Calculated properties

Experiment gives Ga2Pu (P6/mmm) a formation enthalpy of -189.9 kJ/mol (solution calorimetry). With r2SCAN, we obtain for Ga2Pu [P6/mmm] a formation enthalpy of -0.54 eV/atom.
With r2SCAN, we obtain for SrPd2Al [P63/mmc] a formation enthalpy of -0.77 eV/atom.
With r2SCAN, we obtain for Sc2CS [P6_3/mmc] a formation enthalpy of -1.60 eV/atom.
When Zn2SiO4 (R-3) is measured, the formation enthalpy is -1636.7 kJ/mol (298 K). With HSE06, we obtain for zinc silicate-III [Pnma] a formation enthalpy of -2.17 eV/atom.
Measurements on MoC (P-6m2) find a formation enthalpy of -0.0435 eV/atom (simple hexagonal, 298 K). Calculations on WC-type molybdenum monocarbide with r2SCAN yield a formation enthalpy of -0.21 eV/atom.
With r2SCAN+rVV10, we obtain for ordered In0.5Ga0.25Al0.25S [I-4] a formation enthalpy of -0.73 eV/atom.
Calculations on InBi4Se7 [P-3m1] with r2SCAN+D3(BJ) yield a formation enthalpy of -0.44 eV/atom.
With r2SCAN, we obtain for FrCuF3 [P4/mbm] a formation enthalpy of -2.30 eV/atom.
With SCAN, we obtain for InB2 [P6/mmm] a formation enthalpy of 0.53 eV/atom.
With r2SCAN+D3(BJ), we obtain for C8H4I2O2 [C2/c] a formation enthalpy of -0.09 eV/atom.
With r2SCAN, we obtain for Zn2Se3O8 [C2/c] a formation enthalpy of -1.07 eV/atom.
With r2SCAN, we obtain for AgLaPF [P4/nmm] a formation enthalpy of -2.12 eV/atom.
Calculations on PaTe2At2 [C2/m] with r2SCAN+rVV10 yield a formation enthalpy of -0.78 eV/atom.
Calculations on AgSr2Cl6 [P2_1/c] with r2SCAN+rVV10 yield a formation enthalpy of -2.13 eV/atom.
With PBEsol, we obtain for AgSnSr2N [P4/mmm] a formation enthalpy of -0.33 eV/atom.
With r2SCAN, we obtain for KNaSnF6 [P312] a formation enthalpy of -2.95 eV/atom.
With r2SCAN, we obtain for L12 Ag3Mg a formation enthalpy of -0.12 eV/atom.
As measured, MgB2 (P6/mmm) has a formation enthalpy of -13.3 kcal/mol, or -0.192 eV/atom (298 K). Calculations on hexagonal magnesium diboride with HSE06 yield a formation enthalpy of -0.12 eV/atom.
Calculations on Ni2ZrScSi2 [P-6m2] with r2SCAN yield a formation enthalpy of -0.84 eV/atom.
With r2SCAN, we obtain for K3PuB2O6 [C2/m] a formation enthalpy of -2.58 eV/atom.
Calculations on CoRh5 [P-3m1] with r2SCAN yield a formation enthalpy of 0.03 eV/atom.
With rev-vdW-DF2, we obtain for Al2La3Mg [P4/mmm] (remark: doubtful: it includes the strain energy of another functional's geometry) a formation enthalpy of -0.29 eV/atom.
With r2SCAN, we obtain for Pt6RhMg4Si6 [Im-3m] a formation enthalpy of -0.83 eV/atom.
With r2SCAN, we obtain for Pt5ZnTe [P4/mmm] a formation enthalpy of -0.28 eV/atom.